DFT results

We ran WC on orthorhombic Mo-Ag compound Mo3Ag (Cmmm) and found that its density of states within about 0.2 eV of the Fermi level is 0.668 states/eV per atom and its mean Fermi velocity is 5.838 10⁵ m/s.
When ScRh3B (Pm-3m) is calculated with r2SCAN, the density of states within about 0.2 eV of the Fermi level is 0.620 states/eV per atom.
When hexagonal hafnium niobium carbide HfNbC2 (P-6m2) is calculated with PBEsol+SOC, the density of states within about 0.2 eV of the Fermi level is 0.688 states/eV per atom and the mean Fermi velocity is 3.074 10⁵ m/s.
When Heusler LiIrGa2 (under 3 GPa pressure) is calculated with optB88-vdW, the density of states within about 0.2 eV of the Fermi level is 0.386 states/eV per atom and the mean Fermi velocity is 8.202 10⁵ m/s.
When a sheet of FeBr2 (two layers, parallel, Br over a deeper Br) is calculated with rev-vdW-DF2, the density of states within about 0.2 eV of the Fermi level is 0.939 states/eV per atom, the spin polarisation near the Fermi level is -100 % and the largest spin moment on one atom is 3.452 μB.
We ran rev-vdW-DF2 on Rb (I4/mmm) and found that its density of states within about 0.2 eV of the Fermi level is 0.891 states/eV per atom, its mean Fermi velocity is 7.236 10⁵ m/s and its energy relative to the bcc structure is -0.78 meV/atom.
When orthorhombic WGeSi (Fdd2) (keeping the TiGeSi lattice) is calculated with revPBE, the density of states within about 0.2 eV of the Fermi level is 0.304 states/eV per atom.
When tetragonal Ti-Al-Ru compound TiAlRu2 (P4/mmm) is calculated with LDA, the density of states within about 0.2 eV of the Fermi level is 0.634 states/eV per atom and the mean Fermi velocity is 3.866 10⁵ m/s.
When the (11-20) surface of MgAu2PbSn2 (R3m) (6.9 Å film) is calculated with PBEsol (remark: doubtful), the density of states within about 0.2 eV of the Fermi level is 0.457 states/eV per atom.
When tetragonal indium gallium phosphide InGaP2 (P4/mmm) is calculated with PBE, the density of states within about 0.2 eV of the Fermi level is 0.578 states/eV per atom.
When cubic magnesium palladium antimonide MgPdSb (F-43m) (keeping the MgNiSb lattice) is calculated with LDA, the density of states within about 0.2 eV of the Fermi level is 0.346 states/eV per atom and the mean Fermi velocity is 9.211 10⁵ m/s.
We ran rev-vdW-DF2 on the (11-20) surface of Au2AgSn (P-6m2) (4.2 Å film) and found that its density of states within about 0.2 eV of the Fermi level is 0.427 states/eV per atom.
We ran PBEsol on RuWN (P4/nmm) (on the lattice of ZrWN) and found that its density of states within about 0.2 eV of the Fermi level is 0.913 states/eV per atom, its Drude plasma energy (mean over directions) is 5.719 eV, its Drude plasma energy (in the basal plane) is 6.765 eV, its Drude plasma energy (along c) is 2.567 eV, its resistivity times mean free path, ρλ (mean over directions) is 7.221 10⁻¹⁶ Ω m² and its resistivity times mean free path, ρλ (in the basal plane) is 5.301 10⁻¹⁶ Ω m².
We ran PBEsol on CdGeN2 (R3m) and found that its density of states within about 0.2 eV of the Fermi level is 0.139 states/eV per atom, its shear modulus (Hill average) is 45.81 GPa, its Young's modulus (Hill average) is 123.0 GPa, its elastic constant C11 is 176.1 GPa, its elastic constant C12 is 91.48 GPa and its elastic constant C13 is 91.78 GPa.
We ran PBEsol on VNbCN (R3m) (on the lattice of TiNbCN) and found that its density of states within about 0.2 eV of the Fermi level is 0.445 states/eV per atom, its mean Fermi velocity is 4.451 10⁵ m/s, its Drude plasma energy (mean over directions) is 4.986 eV, its Drude plasma energy (in the basal plane) is 5.554 eV, its Drude plasma energy (along c) is 3.587 eV and its resistivity times mean free path, ρλ (mean over directions) is 9.640 10⁻¹⁶ Ω m².
When cubic Sc-Au-Mg compound ScAu2Mg (Fm-3m) is calculated with PBEsol, the density of states within about 0.2 eV of the Fermi level is 0.508 states/eV per atom, the mean Fermi velocity is 7.394 10⁵ m/s, the shear modulus (Hill average) is 38.32 GPa, the Young's modulus (Hill average) is 102.8 GPa, the elastic constant C11 is 137.5 GPa and the elastic constant C12 is 93.09 GPa.
When bcc Li (under biaxial strain of -1.5% in the (001) plane) is calculated with WC, the density of states within about 0.2 eV of the Fermi level is 0.476 states/eV per atom, the mean Fermi velocity is 8.429 10⁵ m/s, the Drude plasma energy (mean over directions) is 6.758 eV, the Drude plasma energy (in the basal plane) is 6.777 eV, the Drude plasma energy (along c) is 6.722 eV and the resistivity times mean free path, ρλ (mean over directions) is 9.381 10⁻¹⁶ Ω m². Measurements on unstrained Li (Im-3m) find a plasma energy of 6.4 eV (Drude fit to optical data).
We ran AM05 on antiperovskite Ti3InC (Pm-3m) and found that its density of states within about 0.2 eV of the Fermi level is 0.656 states/eV per atom.
We ran PBE on the (11-20) surface of rhombohedral hafnium zirconium carbide HfZrC2 (R-3m) (5.0 Å thick film) and found that its density of states within about 0.2 eV of the Fermi level is 0.490 states/eV per atom.
We ran PBEsol on cubic lanthanum scandium nitride La3ScN (Pm-3m) and found that its density of states within about 0.2 eV of the Fermi level is 1.071 states/eV per atom, its shear modulus (Hill average) is 34.49 GPa, its Young's modulus (Hill average) is 87.06 GPa, its elastic constant C11 is 105.6 GPa, its elastic constant C12 is 38.63 GPa and its elastic constant C44 is 35.17 GPa.
When HfPt2Sn (Fm-3m) (on the lattice of HfNi2Sn) is calculated with LDA, the density of states within about 0.2 eV of the Fermi level is 0.442 states/eV per atom and the mean Fermi velocity is 6.583 10⁵ m/s.
When monoclinic Si2CGe (Cm) (under biaxial strain of -2% in the (010) plane) is calculated with PBEsol (remark: doubtful: the k-mesh, or the interpolation on it, may be too coarse), the density of states within about 0.2 eV of the Fermi level is 0.181 states/eV per atom.
We ran r2SCAN on cubic Nb-Ag compound Nb3Ag (Pm-3m) and found that its density of states within about 0.2 eV of the Fermi level is 1.276 states/eV per atom, its mean Fermi velocity is 3.807 10⁵ m/s, its Drude plasma energy (mean over directions) is 6.189 eV and its resistivity times mean free path, ρλ (mean over directions) is 6.095 10⁻¹⁶ Ω m².
When trigonal Ag-In compound AgIn3 (P-3m1) is calculated with PBE, the density of states within about 0.2 eV of the Fermi level is 0.443 states/eV per atom and the mean Fermi velocity is 10.41 10⁵ m/s.
When tetragonal tantalum niobium nitride TaNbN (P4/nmm) is calculated with PBEsol, the density of states within about 0.2 eV of the Fermi level is 0.544 states/eV per atom, the shear modulus (Hill average) is 121.7 GPa, the Young's modulus (Hill average) is 318.0 GPa, the elastic constant C11 is 464.2 GPa, the elastic constant C12 is 182.2 GPa and the elastic constant C13 is 187.6 GPa.
We ran PBEsol on cubic Ta-Nb compound TaNb (Pm-3m) and found that its density of states within about 0.2 eV of the Fermi level is 1.447 states/eV per atom, its mean Fermi velocity is 5.438 10⁵ m/s, its shear modulus (Hill average) is 51.51 GPa, its Young's modulus (Hill average) is 142.0 GPa, its elastic constant C11 is 273.4 GPa and its elastic constant C12 is 155.2 GPa.
When fcc Cu (under biaxial strain of +1.6% in the (001) plane) is calculated with r2SCAN, the density of states within about 0.2 eV of the Fermi level is 0.286 states/eV per atom, the mean Fermi velocity is 11.39 10⁵ m/s, the Drude plasma energy (mean over directions) is 9.225 eV, the Drude plasma energy (in the basal plane) is 9.235 eV, the Drude plasma energy (along c) is 9.207 eV and the resistivity times mean free path, ρλ (mean over directions) is 6.626 10⁻¹⁶ Ω m². In the lab, unstrained Cu (Fm-3m) shows a plasma energy of 9.3 eV (optical constants), a plasma energy of 8.88 eV (Drude fit to measured dielectric function) and a plasma energy of 9 eV (approximate, Drude plasma energy).
We ran PBEsol on NiAs-type SnCu (under biaxial strain of -2.4% in the (0001) plane) and found that its density of states within about 0.2 eV of the Fermi level is 0.314 states/eV per atom, its mean Fermi velocity is 11.11 10⁵ m/s, its Drude plasma energy (mean over directions) is 8.281 eV, its Drude plasma energy (in the basal plane) is 8.648 eV, its Drude plasma energy (along c) is 7.493 eV and its resistivity times mean free path, ρλ (mean over directions) is 8.863 10⁻¹⁶ Ω m².
We ran AM05 on Pt (Fm-3m) and found that its density of states within about 0.2 eV of the Fermi level is 1.751 states/eV per atom, its mean Fermi velocity is 4.407 10⁵ m/s, its shear modulus (Hill average) is 69.25 GPa, its Young's modulus (Hill average) is 192.6 GPa, its elastic constant C11 is 365.8 GPa and its elastic constant C12 is 256.4 GPa. As measured, it has a shear modulus of 61 GPa (fcc, commercial purity), a Young's modulus of 167 GPa (polycrystal, drawn), a C11 of 348.7 GPa (single crystal, 300 K, inelastic X-ray scattering) and a C12 of 250.7 GPa (cubic, single crystal).
When trigonal Nb-Re compound NbRe2 (P-3m1) is calculated with PBEsol, the density of states within about 0.2 eV of the Fermi level is 0.808 states/eV per atom, the shear modulus (Hill average) is 132.4 GPa, the Young's modulus (Hill average) is 348.4 GPa, the elastic constant C11 is 488.1 GPa, the elastic constant C12 is 225.8 GPa and the elastic constant C13 is 231.8 GPa.
When B32 LiGa (under biaxial strain of -3% in the (001) plane) is calculated with PBEsol (remark: doubtful), the density of states within about 0.2 eV of the Fermi level is 0.146 states/eV per atom, the Drude plasma energy (mean over directions) is 3.339 eV, the Drude plasma energy (in the basal plane) is 3.145 eV and the resistivity times mean free path, ρλ (in the basal plane) is 37.97 10⁻¹⁶ Ω m².
We ran PBEsol on hexagonal Ir-Cu compound IrCu (P-6m2) and found that its density of states within about 0.2 eV of the Fermi level is 1.174 states/eV per atom, its mean Fermi velocity is 3.009 10⁵ m/s, its shear modulus (Hill average) is 98.64 GPa, its Young's modulus (Hill average) is 263.5 GPa, its elastic constant C11 is 475.5 GPa and its elastic constant C12 is 219.7 GPa.